{"formula": "Ga₂S₃ (gallium sesquisulfide)", "sg": "R3̄c, rhombohedral", "experiment": "Ga2S3 (monoclinic ordered metal-deficient zinc blende, Cc): heat capacity = 112.6 J/(mol K) (powder, 298 K, Tian-Calvet and relaxation calorimetry)", "xc": "r²SCAN, quasi-harmonic to first order, at constant pressure, with the electrons' part, if any", "constant-pressure heat capacity Cp at 300 K computed with the r2SCAN functional [J/(mol K)]": 115.0}
{"formula": "Hf₃Zr₃PtPd", "sg": "R3, rhombohedral", "xc": "PBEsol+DMFT", "electronic heat capacity coefficient [mJ/(mol K²)]": 25.848}
{"formula": "SrNi4Ga6", "sg": "P-6m2", "xc": "r²SCAN", "hull distance [meV per atom]": 81, "cohesive energy (E_coh) [eV per atom]": 3.79, "density of states at the Fermi energy [per eV per atom]": 0.34, "unenhanced Sommerfeld coefficient γ [mJ/(mol K²)]": 8.7, "crystal density [g/cc]": 7.41}
{"formula": "cubic zirconium pyrovanadate (ZrV2O7)", "sg": "Pa3̄, cubic", "xc": "r²SCAN, harmonic, at constant volume", "constant-volume heat capacity at 298 K (r2SCAN, harmonic approximation) [J/(mol K)]": 184}